First-principles data

Formula & Symmetry & measured & Theory & B0 [GPa] \\
\hline
monoclinic CoP2 & No. 14 & - & r2SCAN & 176 \\
CaMg14CoO16 & Pmmm & - & r2SCAN+U & 163 \\
trigonal MgIBr & No. 156 & - & r2SCAN+rVV10 & 20 \\
YTi3Mo2Fe12 & P-62m & - & r2SCAN & 145 \\
monoclinic NiSrBa3 & No. 9 & - & r2SCAN+rVV10 & 11 \\
orthorhombic PbFeO4B & No. 62 & - & r2SCAN+rVV10 & 76 \\
rhombohedral SnIn2MnO6 & No. 148 & - & r2SCAN+U & 116 \\
CsAlS2 & C2/c & - & r2SCAN+rVV10 & 20 \\
triclinic BaNaP3O9 & No. 2 & - & r2SCAN+rVV10 & 51 \\
hexagonal Ni3Co3P2S & No. 189 & - & r2SCAN & 188 \\
orthorhombic SnZnAuTi & No. 47 & - & PET-OMAD-S (machine-learned potential) & 114 \\
cubic PtCr3 & No. 223 & - & r2SCAN & 123 \\
pyrite-type PtAs2 & - & bulk modulus 220 GPa (high-pressure equation of state) & BLYP & 108 \\
hexagonal AgPd & No. 187 & - & r2SCAN & 142 \\
cubic LaCa3Sb3 & No. 198 & - & r2SCAN+rVV10 & 46 \\
rhombohedral RhV2C & No. 160 & - & r2SCAN & 256 \\
Ti5NbC5 & Cm & - & r2SCAN+rVV10 & 225 \\
hexagonal SnTi4C2Sb & No. 187 & - & r2SCAN & 145 \\
FeZn6 & Fm-3m & - & MACE-MPA-0 (machine-learned potential) & 90 \\
monoclinic InAgRb2I4 & No. 10 & - & PBEsol & 14 \\
tetragonal PbAlPt6 & No. 139 & - & r2SCAN & 83 \\
MoGe2 & Pnma & - & r2SCAN & 172 \\
orthorhombic V3GeN & No. 63 & - & PBEsol & 216 \\
tetragonal GaMg2SrGe & No. 107 & - & r2SCAN & 49 \\